Simulation summary

La4Se3 in R-3m
functional: r²SCAN+rVV10
ΔE_f: -1.88 eV atom⁻¹

SrY3Fe in Pm-3m
functional: r2SCAN
electric field gradient V_zz at Sr: 0.00 ×10²¹ V/m²
electric field gradient V_zz at Y: -9.22 ×10²¹ V/m²
asymmetry parameter η of the Y EFG tensor: 0.00
electric field gradient V_zz at Fe: 0.00 ×10²¹ V/m²

Li4OBr2 in I4/mmm
functional: SevenNet-0 (machine-learned potential)
atomic volume: 15.6 A^3/atom

TiO2 in Pna2_1, [010] axis strained uniaxially by -1%
functional: PBEsol
lowest q = 0 optical phonon frequency ν_opt (minus sign if imaginary): 16.64 cm-1
one-third of the trace of the high-frequency dielectric tensor: 3.207
directionally averaged long-wavelength refractive index: 1.791
measured: unstrained TiO2 (P42/mnm): electronic permittivity 6.34 (average over crystal directions); unstrained TiO2 (phase not stated): refractive index 2.7 (in the visible)

Ni2PrP2 in I4/mmm
functional: r2SCAN
distance between the nearest nickel and phosphorus atoms: 2.28 Å
distance between the nearest praseodymium and phosphorus atoms: 3.07 Å

MoWTe2S2 in P-6m2
functional: r²SCAN+rVV10
rms displacement of W along c at 298 K: 0.069 Å
u_rms,⊥c(W, 298 K): 0.065 Å
rms displacement of Mo along c at 298 K: 0.063 Å
u_rms,⊥c(Mo, 298 K): 0.074 Å
rms displacement of Te along c at 298 K: 0.074 Å
u_rms,⊥c(Te, 298 K): 0.075 Å

InScTe3 in P2_1/m
functional: r2SCAN
lowest q = 0 optical phonon frequency ν_opt (minus sign if imaginary): 24.33 cm-1

film of monoclinic Ni3Sn4(20-1) on orthorhombic Ag2SeO4(111)
functional: r²SCAN+rVV10 with HSE06 band edges
remark: this method failed a lab check: a barrier's change between two metals on one substrate
n-SBH: 0.164 eV
p-SBH: 1.87 eV